Simulation summary

Au₂V₃Ti₃ (R32, No. 155) | DFT-r2SCAN | n(Ti 3d) per atom summed over filled states 3.0 | titanium 3d band centre (filled states only, Fermi level at zero) -1.70 eV | n(V 3d) per atom summed over filled states 4.0 | vanadium 3d band centre (filled states only, Fermi level at zero) -1.51 eV | n(Au 5d) per atom summed over filled states 9.4 | gold 5d band centre (filled states only, Fermi level at zero) -5.82 eV
theta-alumina (C2/m, No. 12), Be dopant on an Al site, crystallographic site 4i, (x, y, z) = (0.09, 0, 0.3) | DFT-HSE06 (remark: further charges may be stable) | transition level ε(0/1-) measured from the VBM 1.13 eV | transition level ε(0/1-) measured down from the CBM 5.45 eV
Sn₂InRh₂ (Pmmn, No. 59) | DFT-r2SCAN | volume-normalized absorption cross section of a small nanosphere in water (400–700 nm) 18 μm²/μm³ | volume-normalized absorption cross section of a small nanosphere in water (700–1350 nm) 5.6 μm²/μm³
Li2TlAsI6 (R-3) | optB88-vdW | bulk modulus B0 14 GPa
NaKRbAs (P6₃mc, No. 186) | rSCAN | harmonic average of the effective mass of holes over crystal directions 0.937 m_0
TcSi₂₃O₄₇B (P1, No. 1), pH: 7 | a Pourbaix diagram (r2SCAN, with tabulated energies of ions and oxides) | aqueous decomposition free energy ΔG_pbx at 1.23 V and pH 7 0.24 eV atom⁻¹ | atomic fraction lost to dissolution or gas evolution at pH 7 and 1.23 V (excluding O and H) 100 % | PBR based on oxygen-containing solid products (pH 7, 1.23 V) 0.0
Na₃SbF₆ (P2₁/c, No. 14) | DFT-r2SCAN | formation energy from the elements -2.7 eV atom⁻¹
tetragonal platinum(II) sulfide, S self-interstitial | r2SCAN with HSE06 band edges | transition level ε(2+/1+) measured from the VBM 0.72 eV | transition level ε(2+/1+) measured down from the CBM 0.94 eV | transition level ε(1+/0) measured from the VBM 0.74 eV | transition level ε(1+/0) measured down from the CBM 0.91 eV
AlEuB₃O₇ (Cmme, No. 67) | DFT-r2SCAN | mean Bader basin volume V_Bader of Eu 17.0 Å3 | mean Bader basin volume V_Bader of Al 3.3 Å3 | mean Bader basin volume V_Bader of B 1.2 Å3 | mean Bader basin volume V_Bader of O 11.7 Å3
Ni3Zn2 (R-3m) | DFT-r2SCAN | real part of the dielectric function at 633 nm -5.6 | optical dielectric constant (imaginary part, 633 nm) 15
AgCaSr (C2/m, No. 12) | DFT-r2SCAN | unscreened intraband plasma energy 4.11 eV | lowest principal unscreened plasma frequency 3.97 eV | lowest bulk plasmon energy 7.60 eV | plasmonic quality factor −ε1/ε2 at 633 nm 1.8 | fraction of incident sunlight absorbed by an opaque specimen 31 % | fraction of daylight transmitted by a 10-nm-thick film 61 %
AcCa₂NaO₄ (I4/mmm, No. 139) | r2SCAN shifted to the HSE06 gap + spin-orbit coupling | refractive index at 589 nm (E ⊥ c) 1.87 | refractive index nc at 589 nm 1.88
Sr5Ca2 (C2/c) | DFT-r2SCAN | C11 24.2 GPa | C12 8.3 GPa | C13 7.4 GPa | C22 23.2 GPa | C23 9.4 GPa
Pb₂As₃O₆Br (P2₁/m, No. 11), at a temperature of 300 K | DFT-r2SCAN | lattice thermal conductivity κL in the a direction 0.57 W/(m·K) | lattice thermal conductivity along the b axis 1.4 W/(m·K) | lattice thermal conductivity along the c axis 0.35 W/(m·K)
NaCu2NbS4 (Ama2) | DFT-r2SCAN | mh* along a 0.86 m_0 | effective mass of holes in the c direction 4.2 m_0 | mh* (∥ b) 8.1 m_0
Au₂SbO₃ (C2/m, No. 12) | r2SCAN+rVV10 | V/N 15 Å3/atom
PdSi (F-43m) | DFT-HSE06 | V/N 20 Å3/atom [observed: PdSi (Pnma): volume = 14.51 Å³/atom (diffraction)]
K₂UMoO₁₂I₂ (P2₁/c, No. 14) | DFT-r2SCAN | mh* (∥ b) 1.9 m_0 | mh at 6° to the (100) plane normal 48 m_0
TaZr₃Si₂ (Fmm2, No. 42) | DFT-r2SCAN | ε2^inter(3 eV) 17 | ε2^inter(5 eV) 8.7
Ag2CdPdCl6 (P1) | r2SCAN+rVV10 | electron effective mass 1.60 m_0
ZnNbTi₂C (P4/mmm, No. 123) | DFT-r2SCAN (remark: metallic, and in good metals electrons carry most of the heat) | ratio of bulk modulus to shear modulus 1.94 | longitudinal sound velocity vL 6.93 km/s | transverse speed of sound 3.83 km/s | Debye-averaged speed of sound 4.27 km/s | Debye temp. 519 K | theoretical minimum κL 1.4 W/(m·K)
HfMgN₂ (I4₁/amd, No. 141) | PET-OMat-S (machine-learned potential) | V/N 11 Å3/atom
OsRuSrO₆ (P312, No. 149) | DFT-r2SCAN (remark: without LO-TO splitting) | ω_max(Γ) 655 1/cm
Zn₂Ag₃Sr₂ (C2/m, No. 12) | DFT-r2SCAN | ε2^inter(3 eV) 6.1 | ε2^inter(5 eV) 3.2
RhNi (C2/m, No. 12) | DFT-r2SCAN | density of electronic states at εF 1.21 per eV per atom
vanadium(III) oxyfluoride (P2₁, No. 4) | r2SCAN+U | conduction-band density-of-states effective mass 4.6 m_0 | conduction-band effective DOS at 300 K 2.5e+20 per cm³ | energy offset of the next same-spin conduction band 0.02 eV | opposite-spin CB edge relative to the overall CB minimum 1.49 eV | hole eff. mass 5.4 m_0 | hole density-of-states effective mass 4.0 m_0
Sc10Zr5Ru10Ag9Al (I4) | DFT-r2SCAN | V/N 18 Å3/atom
CdGa4P4S (R3m) | r2SCAN+rVV10 | V/N 21 Å3/atom
GaBa₃S₄Br (Pnma, No. 62), at a temperature of 300 K | r2SCAN+rVV10 | κL 0.78 W/(m·K) | κL (isotopically pure) 0.78 W/(m·K) | polycrystalline lattice thermal conductivity (100 nm grain size) 0.66 W/(m·K) | phonon thermal diffusivity 0.56 mm²/s | ρc_v 1.39 MJ/(m³ K) | specific-heat-weighted anharmonic phonon linewidth in percent of frequency 3.8
Y₃ONSe₂ (C2/m, No. 12) | DFT-r2SCAN | C46 6.2 GPa
Pd₂KP₂ (I4/mmm, No. 139) | PET-MAD-S 1.6 (machine-learned potential) | frequency of the lowest Γ-point optical mode (negative values denote imaginary frequencies) 61.78 1/cm
BeNa₂B₂O₅ (C2/c, No. 15), interstitial H atom | DFT-HSE06 | transition level ε(1+/1-) measured from the VBM 4.11 eV | transition level ε(1+/1-) measured down from the CBM 2.65 eV